Computed values

Within DFT-r2SCAN, ThCoGe (Cmcm) is found to have a DOS at EF of 0.63 per eV per atom.
Within Boltzmann equation in r2SCAN+rVV10, with Zn's mass set to 9, orthorhombic ZnSiS3 (#20) (temperature: 300, mass of: Zn, mass: 9.0) is found to have an average lattice thermal conductivity at 300 K (BTE, r2SCAN) with the atomic mass of one element changed of 15.57 W/m·K, a largest principal value of the r2SCAN BTE lattice thermal conductivity tensor at 300 K with the mass of one element artificially altered of 18.92 W/m·K, a smallest principal component of the lattice thermal conductivity tensor at 300 K from the Boltzmann transport equation with r²SCAN and a modified mass for one element of 9.62 W/m·K, a κ_lat anisotropy ratio (max/min) at 300 K from the r2SCAN phonon BTE with mass substitution on a single element of 1.97, an isotopically pure average lattice thermal conductivity at 300 K (r2SCAN, BTE, one element's mass changed) of 15.82 W/m·K and an average frequency-normalised phonon broadening at 300 K from Boltzmann transport in r2SCAN with a modified mass for one element of 0.59 %.
Within r2SCAN+rVV10, triclinic C14H22Cl4N2NiO10 (#2) is found to have a N 2p orbital occupancy per atom of 2.8, an occupied N 2p band center relative to the valence band maximum of -4.93 eV, a H 1s orbital occupancy per atom of 0.5, an occupied H 1s band center relative to the valence band maximum of -6.15 eV, a Ni 3d orbital occupancy per atom of 8.2 and an occupied Ni 3d band center relative to the valence band maximum of -1.12 eV.
beta-HgS (#216) (-1% uniaxial strain along [001]) was studied in DFT-PBEsol, where its cell volume per atom equals 25.6 Å³/atom. Experimentally, unstrained HgS (F-43m) has a volume of 25.05 Å³/atom (diffraction).
orthorhombic SrCu4Ge2 (#65) was studied in DFT-r2SCAN, where its ρλ along the worst axis equals 13.1 ×10⁻¹⁶ Ω m².
trigonal CdZn4S5 (#156) was studied in DFT-r2SCAN (remark: without LO-TO splitting), where its ω_max(Γ) equals 348 cm⁻¹.
Within HSE06 + spin-orbit coupling, Au3SnP7 (P21/m) is found to have a thermopower of the undoped material at 300 K assuming DOS-proportional scattering of -347 μV K⁻¹, a thermopower of the undoped material at 600 K assuming DOS-proportional scattering of -260 μV K⁻¹ and a thermopower of the undoped material at 900 K assuming DOS-proportional scattering of -180 μV K⁻¹.
Within phonons at Γ and the response to a field (r2SCAN), monoclinic Cu2MgIn2S5 (#8) is found to have an ε_static as supplied to AMSET of 10.2 and an effective POP energy of 35 meV.
rhombohedral Tl2CaHfO6 (#146) was studied in DFT-r2SCAN, where its formation energy per atom equals -2.15 eV per atom.
cubic TaMnRuIr (#216) was studied in DFT-r2SCAN, where its average partial charge on tantalum by Bader partitioning equals 1.52 e, its average partial charge on manganese by Bader partitioning equals 0.81 e, its average partial charge on ruthenium by Bader partitioning equals -0.79 e and its average partial charge on iridium by Bader partitioning equals -1.54 e.
tetragonal InMoOF2 (#123) was studied in r2SCAN+U, where its shortest Mo–O bond length equals 2.05 Å, its shortest Mo–F bond length equals 2.13 Å and its shortest In–F bond length equals 2.96 Å.
rhombohedral K3Ce3HfSe8 (#166) was studied in r2SCAN+rVV10, where its Hf quadrupolar coupling constant CQ (absolute value) equals 50.6 MHz and its Hf NQR frequency ν_NQR (highest line) equals 10.8 MHz.